DFT results

According to HSE06, Ag5Br5Cl2 in P-1 has a magnitude of the largest Ag magnetic moment within atomic spheres of 0.30 μB and a magnitude of the largest Br magnetic moment within atomic spheres of 0.24 μB.

According to HSE06, V3O2F5 in Immm has a magnitude of the largest V magnetic moment within atomic spheres of 1.55 μB.

According to HSE06, CrAuO4 in P21/m has a magnitude of the largest Au magnetic moment within atomic spheres of 0.33 μB.

According to HSE06, Bi2V3P6O24 in P1 has a magnitude of the largest V magnetic moment within atomic spheres of 1.51 μB.

At the HSE06 level, HgCsF4 in C2/c shows a magnitude of the largest Hg magnetic moment within atomic spheres of 0.35 μB and a magnitude of the largest F magnetic moment within atomic spheres of 0.19 μB.

At the HSE06 level, V3O7 in C2/c shows a magnitude of the largest V magnetic moment within atomic spheres of 0.71 μB and a magnitude of the largest O magnetic moment within atomic spheres of 0.11 μB.

According to HSE06, CsCrBr3 in C2/c has a magnitude of the largest Cr magnetic moment within atomic spheres of 3.55 μB.

At the HSE06 level, AgMn(SO4)2 in C2/m shows a magnitude of the largest Mn magnetic moment within atomic spheres of 3.35 μB.

According to HSE06, CaCo2P2O8 in P-1 has a magnitude of the largest Co magnetic moment within atomic spheres of 2.56 μB.

According to HSE06, Mn5O8 in R-3m has a magnitude of the largest Mn magnetic moment within atomic spheres of 4.28 μB. In the lab, Mn5O8 (C2/m) shows an ordered moment of 3.8 μB (for Mn, give or take 0.2, the largest of three sites, at 9 K, by neutron diffraction, on a powder).

At the HSE06 level, AlAg2F6 in P21/c shows a magnitude of the largest Ag magnetic moment within atomic spheres of 0.34 μB.

According to HSE06, RhS2O6F2 in P-1 has a magnitude of the largest Rh magnetic moment within atomic spheres of 0.71 μB.

According to HSE06, Ga2Cu3CaSb2O12 in Pn-3 has a magnitude of the largest Cu magnetic moment within atomic spheres of 0.75 μB.

At the HSE06 level, FeMgFrF6 in Imma shows a magnitude of the largest Fe magnetic moment within atomic spheres of 4.11 μB.

According to HSE06, MoLi2O3 in C2/m has a magnitude of the largest Mo magnetic moment within atomic spheres of 0.94 μB.

According to HSE06, MnNiP2O7 in C2 has a magnitude of the largest Mn magnetic moment within atomic spheres of 4.25 μB and a magnitude of the largest Ni magnetic moment within atomic spheres of 1.76 μB.

At the HSE06 level, MgNiGe2O6 in C2/c shows a magnitude of the largest Ni magnetic moment within atomic spheres of 1.72 μB.

According to HSE06, MnMgF4 in Cm has a magnitude of the largest Mn magnetic moment within atomic spheres of 4.21 μB.

At the HSE06 level, MgMn2P2O8 in P1 shows a magnitude of the largest Mn magnetic moment within atomic spheres of 4.22 μB.

According to HSE06, SmCoAsO in P4/nmm (remark: 4f moments left out) has a magnitude of the largest Co magnetic moment within atomic spheres of 0.79 μB.

According to HSE06, VInTl2F6 in P-1 has a magnitude of the largest V magnetic moment within atomic spheres of 1.53 μB.

According to HSE06, UScLi4O6 in C2 has a magnitude of the largest U magnetic moment within atomic spheres of 0.86 μB.

At the HSE06 level, RbAgMnCl6 in C2 shows a magnitude of the largest Mn magnetic moment within atomic spheres of 3.73 μB and a magnitude of the largest Ag magnetic moment within atomic spheres of 0.41 μB.

According to HSE06, SnNiBr6 in P-31c has a magnitude of the largest Ni magnetic moment within atomic spheres of 1.64 μB.